First-principles data

USn₂Bi (P4/mmm) by r2SCAN meta-GGA => largest atomic moment 2.62 μB, magnetisation 0.00 T, size of the spin polarisation at Fermi level 0.0 %, lead of parallel spins over the best other order -130 meV per magnetic atom
B2 CaCd by DFT (PBEsol) => density 4.728 g/cm³, mean distance to the nearest neighbour 3.264 Å, lattice constant a 3.769 Å, mean distance from the Cd site to its 8 nearest neighbours 3.264 Å [measured: a = 3.83 Å (bcc)]
Cs₄Br₃Cl₉ (Pm) by r²SCAN+rVV10 => energy of formation -1.33 eV per atom
V4IrPtB4 (Pmmm), no spin by r2SCAN meta-GGA => bulk modulus 268 GPa
Ba2ZrTiO6 (Fm-3m), +1% uniaxial strain along [110] by PET-OMat-S+D3(BJ) (machine-learned potential) => lowest optical phonon at the zone centre (negative if imaginary) 82.73 cm⁻¹
orthorhombic GeS (Pnma), two-dimensional structure, 4 layers by DFT-LDA (remark: doubtful) => cleavage energy 0.52 J/m²
B1 SrS by GW (G₀W₀@PBEsol) => theoretical band gap 3.96 eV [measured: band gap = 4.1 eV]
MgGeN₂ (P3m1) by DFT (PBE) => theoretical smallest direct gap 0.148 eV [measured: MgGeN2 (Pna21): band gap = 4.28 eV (film, optical transmittance)]
HfZrF8 (C2) by r²SCAN, of the electrons alone, at long wavelengths => refractive index 1.657, birefringence 0.062
Hg₄STe₃ (P4̄m2) by DFT (PBE) => lowest optical phonon at the zone centre (negative if imaginary) 11.52 cm⁻¹
Sb₂I₃Cl₃ (R3) by r²SCAN+rVV10 => highest vibration at the zone centre, without the longitudinal shift 279 cm⁻¹, strongest Raman line between 150 and 450 cm⁻¹ 171 cm⁻¹, scattering efficiency of the strongest Raman line between 150 and 450 cm⁻¹ 1833.1 10⁻⁹ per cm and steradian, scattering efficiency of all the Raman lines between 150 and 450 cm⁻¹, longitudinal ones aside 3673.8 10⁻⁹ per cm and steradian, share of the strongest Raman line between 150 and 450 cm⁻¹ in the spectrum's area 25 %
ThPd₃ (P6₃/mmc), (0001) surface by RPBE => adsorption energy of C by RPBE 3.77 eV, adsorption energy of CH3 by RPBE 1.14 eV, adsorption energy of C less that of CH3 by RPBE 2.63 eV
AgAlSiTe4 (I-4) by HSE06 hybrid DFT => theoretical band gap 1.91 eV
SiC (P3m1), +0.75% biaxial strain in the (0001) plane by PBE0@PBE => theoretical band gap 2.15 eV [measured: unstrained SiC (phase not stated): band gap = 2.3 eV (298 K, one of two polymorphs)]
L12 MgAg₃ (Pm3̄m), -2.4% biaxial strain in the (001) plane by PET-OMat-S (machine-learned potential) => volume 17.7 Å³ per atom [measured: unstrained MgAg3 (Pm-3m): volume = 17.34 Å³/atom (diffraction)]
NiRu2Al (F-43m) by DFT (PBEsol) => lowest optical phonon at the zone centre (negative if imaginary) 118.0 cm⁻¹
D022 NbAl₃ (I4/mmm), -1% uniaxial strain along [110] by DFT (PBEsol) (remark: doubtful) => electron-phonon coupling constant λ 0.066, electrons' mean free path at 300 K 44.19 nm
MnFe₂SiN₄ (P222₁), element: Fe by r2SCAN meta-GGA => range of the isomer shifts of ⁵⁷Fe's sites 0.02 mm/s, quadrupole splitting of ⁵⁷Fe 1.57 mm/s
Ti₂TaRu₃ (P4/mmm) by DFT (PBEsol) => resistivity at 300 K 28.4 μΩ cm
Co₃F₁₄ (P3̄) by r2SCAN meta-GGA => volume 13.7 Å³ per atom
Hg-doped GaAs (10^20.1 cm⁻³) grown at 900 °C with an anion share of 0.75 by VASP (PBEsol) => log10 of the holes per cm³ 20.10, supersaturation 0.347 eV
BaPbO₂ (C2/c) by HSE06 hybrid DFT => theoretical band gap 2.57 eV
ScSe (P63/mmc) by optB88-vdW => density of states within about 0.2 eV of the Fermi level 0.672 states/eV per atom, mean Fermi velocity 3.610 10⁵ m/s
AlB₂N₃ (I4̄m2), -0.8% biaxial strain in the (001) plane by MACE-MPA-0+D3(BJ) (machine-learned potential) => energy relative to the unstrained cell 1.473 meV/atom, mean in-plane stress, positive in tension -4.126 GPa